Computed values

crystal	symmetry	method	theoretical bandgap energy [eV]	lab value
orthorhombic LaScO₃	Pnma	r2SCAN+rVV10	4.5	band gap 6.0 eV (onset of optical conductivity)